Simulation summary

At the r2SCAN level, FeTe2 (110) in Pa-3 shows a surface energy per unit area of 0.44 J/m^2.

At the r2SCAN+rVV10 with HSE06 band edges level, a 1T-PdTe2(0001) contact on rhombohedral RbPrSe2(10-14) (remark: this method failed a lab check: a barrier's change between two metals on one substrate; 4f levels left out) shows an electron Schottky barrier of 1.64 eV and a hole Schottky barrier of 0.878 eV.

According to r2SCAN, RhNbTiHf in P4mm (remark: elastically unstable) has an elastic modulus c11 of 184 GPa, an elastic modulus c12 of 197 GPa, an elastic modulus c13 of 122 GPa, an elastic modulus c33 of 208 GPa, an elastic modulus c44 of 77.8 GPa and an elastic modulus c66 of 58.6 GPa.

According to r2SCAN, Pd4TiZrHfAs4 in Pm has a V/N of 17.7 Å³ per atom.

At the r2SCAN level, ZnSr2BaSi2O8 in P-3m1 (remark: without LO-TO splitting) shows a highest phonon wavenumber at q = 0 (without LO–TO splitting) of 1015 cm-1.

At the r2SCAN+rVV10 level, Ge4Te3Se4 in P-3 shows a magnetic moment of 0.00 μB/atom.

At the r2SCAN+rVV10 level, ScLaSe3 in Pnma (at T = 600 K) shows a phonon frequency at which cumulative κ_lat reaches 50% of the total of 54 cm-1 and a phonon frequency at which cumulative κ_lat reaches 90% of the total of 152 cm-1.

At the LDA level, YRuSi in Pnma shows an average DOS within approximately ±0.4 eV of the Fermi level of 0.694 states/eV per atom.

At the r2SCAN+rVV10 level, cubic NbN(100) grown on cubic ZnFe2O4(100) shows a minimum interfacial distance of 1.74 Å and an interface dipole potential step ΔV of -2.61 eV.

According to r2SCAN and HSE06, Sr2GdSbO6 in P21/c has an ωLO,max of 708 cm-1.

According to PET-OMAD-S (machine-learned potential), InSc2Mg in Fm-3m has a GH of 25.48 GPa, a VRH Young's modulus of 66.89 GPa, a C11 of 66.20 GPa, a C12 of 56.09 GPa, a C44 of 62.77 GPa and a νH of 0.312.

At the r2SCAN+rVV10 level, In3IBrCl in P21/m shows a number of electrons in occupied 5s states per In atom of 1.8, an occupied In 5s band centre relative to the VBM of -3.21 eV, a number of electrons in occupied 5p states per In atom of 1.0, a number of electrons in occupied 5p states per I atom of 5.2, an occupied I 5p band centre relative to the VBM of -2.44 eV and a number of electrons in occupied 4p states per Br atom of 5.3.

At the r2SCAN level, Cr7Ta6 in R-3m shows a colour parameter L* of 83, an a* of 0.00, a CIE 1976 b* coordinate of 0.00 and a chroma (C*ab) of 0.00.

At the r2SCAN level, Pu2Ca3SrN6 in C2/m shows a mean net atomic charge of Sr from Bader analysis of 1.43 e, a mean net atomic charge of Ca from Bader analysis of 1.46 e, a mean net atomic charge of Pu from Bader analysis of 2.05 e and a mean net atomic charge of N from Bader analysis of -1.65 e.

According to HSE06, a substitutional silicon impurity at the nitrogen site (SiN) in Sr3NBi in Pm-3m (1-in-7 replacement) has a calculated highest occupied to lowest unoccupied eigenvalue gap of 0.000 eV.

According to r2SCAN, NiTb3Ge2 in Pnma has a shear modulus G of 47.5 GPa, a tensile modulus of 119 GPa, a transverse contraction ratio of 0.26, a mass per unit volume of 8.41 g cm⁻³, a bulk modulus (K) of 80.2 GPa and an A^U of 0.46.

At the r2SCAN level, Zr5Sb3As in P63/mcm shows a N(EF) of 0.64 per eV per atom.

According to r2SCAN with HSE06 band edges, a substitutional lithium impurity at the strontium site (LiSr) in orthorhombic SnSrO3 in Pnma has an emission linewidth at 300 K for electron capture by the 0 charge state of 0.60 eV.

At the r2SCAN+rVV10 level, Zr-Al-O glass (cation ratio Zr:Al = 70:30) (remark: a learned potential made the glass) shows a minimum thermal conductivity κ_min at 300 K from the Cahill model of 1.2 W/m-K, a high-temperature amorphous limit of thermal conductivity (Cahill–Pohl) of 1.4 W/m-K, a longitudinal sound speed cL of 6.24 km s⁻¹ and a transverse sound speed cT of 3.35 km s⁻¹.

According to r2SCAN with HSE06 band edges, IrGe on InGaP2(001) (remark: this method failed a lab check: a barrier's change between two contacts on one III–V crystal; this method failed a lab check: a barrier's change between two nitrides or other such compounds on Si or Ge) has an electron Schottky barrier of 0.92 eV and a hole Schottky barrier of 0.81 eV.

According to r2SCAN, TiSiO4 in F-43m (remark: has imaginary modes) has a phonon cut-off frequency ν_max of 1161 cm-1 and a highest longitudinal-optic mode frequency at the Brillouin zone centre of 1138 cm-1.

According to r2SCAN+U, VK4F6 in R-3c has an effective mass of electrons in the (001) plane of 0.59 m0 and an effective electron mass in the c direction of 0.61 m0.

At the r2SCAN level, CdGeBr6 in R-3 shows a lowest optical phonon frequency at Γ (imaginary shown as negative) of 44.22 cm-1.

According to r2SCAN, V2Pd9Zn in P4/mmm has a Bader volume averaged over V sites of 10.0 Å^3, a Bader volume averaged over Pd sites of 15.9 Å^3 and a Bader volume averaged over Zn sites of 11.5 Å^3.

According to r2SCAN+U, CrBaP2O7 in P-1 (remark: without LO-TO splitting) has a highest phonon wavenumber at q = 0 (without LO–TO splitting) of 1209 cm-1.

At the r2SCAN level, Ge2TeSe in R-3m shows a slope of Eg versus pressure of -78.0 meV/GPa, a calculated ∂Eg/∂(ln V) of 4.46 eV, a calculated change in the smallest direct energy gap per unit volumetric strain of 4.37 eV and a bulk modulus (K) of 57.2 GPa. When Ge2TeSe (alloy, R3m) is measured, the bulk modulus is 43 GPa (synchrotron powder XRD in a diamond anvil cell).

According to r2SCAN+rVV10, Ag3PuI2Cl6 in C2/m has a formation energy of -1.12 eV per atom.

At the r2SCAN level, Sn2In3PtBa3 in P-62m shows a calculated energy gap including spin-orbit interaction of 0.00 eV.

According to r2SCAN, FeSc2 in C2/m has a magnetic moment of 0.00 μB/atom.

At the r2SCAN level, D023 TiAl3 in I4/mmm (remark: metallic, and in good metals electrons carry most of the heat) shows an electronic thermal conductivity LσT at 300 K (Wiedemann–Franz) of 68 W/m-K, a K/μ of 1.23, a speed of longitudinal sound waves of 8.37 km s⁻¹, a transverse sound velocity of 5.23 km s⁻¹, a mean sound speed of 5.76 km s⁻¹, a Debye temperature (ΘD) of 687 K and a minimal lattice thermal conductivity (k_min) of 1.7 W/m-K.

According to r2SCAN, 1:2 ordered perovskite Ta2CaBa3O9 has a DOS effective mass md* of the conduction band of 0.89 m0, a conduction band effective density of states Nc at 300 K of 2.1e+19 per cm³, a CB1–CB2 separation of 0.08 eV, an effective mass of a hole (m*h) of 2.4 m0, a hole density-of-states effective mass of 7.1 m0 and a VB effective density of states at 300 K of 4.7e+20 per cm³.

At the PBEsol level, Mn4N in Pm-3m (remark: doubtful) shows a magnetic moment of 0.30 μB/atom. Measurements on it find a saturation moment per atom of 0.234 μB (ε, 77 K).